Simulation summary

## LiTlO<sub>2</sub> (I-42d)
r²SCAN results
mass per unit volume: 7.36 g/cm^3

## Ni6PdPt (P4/mmm)
GGA-PBE results
net magnetic moment μ: 0.62 μB/atom

## Li<sub>3</sub>NbO<sub>4</sub> (Pnma)
HSE results
formation energy: -2.50 eV/atom

## antifluorite Na<sub>2</sub>Se
PBE+D3 results
harmonic mean of the directional hole effective masses: 0.763 m_0

## orthorhombic CaHfO3 (Pnma)
PBEsol, Reuss's bound at 300 K results
bulk modulus in the Reuss approximation at 300 K calculated with the PBEsol functional: 159 GPa

## BaZnBr<sub>4</sub> (P-42<sub>1</sub>c)
PBEsol, fully quasi-harmonic results
full-QHA α<sub>V</sub>/3 at 300 K (PBEsol): 33.1 ×10⁻⁶ K⁻¹

## Al<sub>2</sub>Ga<sub>2</sub>As<sub>3</sub>Sb with a thickness of 0.65 µm and a doping concentration of 1 × 10¹⁵ cm⁻³
GGA-PBEsol results
ΔE<sub>f</sub> relative to the binaries: 46.5 meV per atom

## Cu<sub>2</sub>Al<sub>3</sub> (P-3m1), ε<sub>biax</sub> = -1% in the (0001) plane
EAM (force field) results
volume per atom: 13.6 Å^3/atom

## L10 NiZn (P4/mmm)
BEEF-vdW results
mass per unit volume: 8.35 g/cm^3
D(E<sub>F</sub>): 0.30 per eV per atom

## KCuCdS<sub>2</sub> (I-4m2)
r²SCAN results
volume per atom: 22.3 Å^3/atom

## TiTaGe<sub>2</sub> (P4/mmm)
MACE-MPA-0 (machine-learned potential) results
lowest optical phonon frequency at Γ (imaginary shown as negative): 48.95 cm⁻¹

## HfTi<sub>3</sub>N<sub>2</sub>(010) slab (Amm2), 3.5 Å thick layer
rev-vdW-DF2 results
remark: doubtful: it includes the strain energy of another functional's geometry
surface energy γ: 2.41 J/m2

## Sc<sub>2</sub>Ge (P6<sub>3</sub>/mmc)
PET-OMAD-S (machine-learned potential) results
lowest optical phonon frequency at Γ (imaginary shown as negative): 127.2 cm⁻¹

## Tl<sub>2</sub>Ac<sub>2</sub>SnTe<sub>5</sub> (Cm)
HSE results
computed VBM–CBM gap: 1.81 eV

## BaSn<sub>3</sub> (P6<sub>3</sub>/mmc)
PBEsol with the coupling to phonons results
Sommerfeld constant γ: 6.39 mJ/(mol K²)

## Mg<sub>3</sub>BiN (Pm-3m)
r²SCAN results
ion-clamped dielectric constant: 11.84

## double perovskite Ba2ScTaO6 (Fm-3m), neutral O vacancy, O-rich
r²SCAN results
formation enthalpy: 6.98 eV

## antiperovskite Sr<sub>3</sub>NSb (Pm-3m)
GLLB-SC results
computed VBM–CBM gap: 1.56 eV
lab value: optical gap 1.15 eV (at an unstated temperature, by diffuse reflectance, on a powder)

## NiMnO<sub>3</sub> (P2<sub>1</sub>/m)
r2SCAN+rVV10 results
mass per unit volume: 5.27 g/cm^3
cohesive energy: 5.04 eV/atom

## NbSSe (P6<sub>3</sub>mc), two-dimensional (2D) nanosheet, 2-layer slab
PBE+rVV10L results
remark: doubtful: it includes the strain energy of another functional's geometry
cleavage energy E<sub>cl</sub>: 0.30 J/m2

## BaSrTh2N4 (P63/mmc)
HSE results
computed direct band gap: 1.67 eV
computed energy gap including spin-orbit interaction: 1.37 eV

## LiPaF<sub>6</sub> (Fm-3m), gap: own, wavelength: 589, thickness: 500
r2SCAN with independent particles and r2SCAN's gap results
high-frequency dielectric constant ε<sub>∞</sub> in the independent-particle approximation: 2.23

## PSBr (Pbcm)
r2SCAN+D4 results
net magnetic moment μ: 0.00 μB/atom

## CrSiP (C2/m)
r²SCAN results
net magnetic moment μ: 0.00 μB/atom

## Tm4IrHg3 (Im-3m)
a learned potential, Reuss's bound at 300 K, on a structure that the potential relaxed and DFT didn't results
MLIP-predicted bulk modulus (Reuss average) at 300 K: 88.5 GPa

## TiTaN<sub>2</sub> (P-6m2)
r²SCAN results
lowest optical phonon frequency at Γ (imaginary shown as negative): 173.0 cm⁻¹
ab-plane electron-phonon resistivity at 300 K: 49.30 μΩ-cm
phonon resistivity ρ<sub>ph</sub> parallel to c at T = 300 K: 19.68 μΩ-cm
EPC constant λ: 0.604
mean free path l<sub>e</sub> of conduction electrons at 300 K: 4.202 nm

## Ba<sub>2</sub>Zn<sub>2</sub>As<sub>2</sub>O (P-4m2)
r²SCAN results
volume per atom: 23.6 Å^3/atom

## δ-Ni<sub>5</sub>Ga<sub>3</sub>
GGA-PBE results
mass per unit volume: 8.71 g/cm^3
energy relative to competing phases: -2 meV per atom
cohesive energy: 4.32 eV/atom
D(E<sub>F</sub>): 0.54 per eV per atom

## ThBi<sub>2</sub>Te (Cmcm)
r²SCAN results
fraction of incident solar radiation absorbed by a flat surface: 42 %
plasmonic FOM (−Re ε/Im ε) at 633 nm: 0.00
optical reflectance for 633 nm light: 57 %
ΔR between polarizations at 633 nm: 15 points

## SbOBr (P4/nmm), two-dimensional (2D) nanosheet, 2-layer slab
PBE+D3(BJ) results
cleavage energy E<sub>cl</sub>: 0.31 J/m2

## La2Bi4O6Te3 (C2/m)
r2SCAN+D4 results
computed direct band gap: 1.34 eV

## AgPd<sub>3</sub> (Pm-3m)
EAM (force field) results
volume per atom: 15.2 Å^3/atom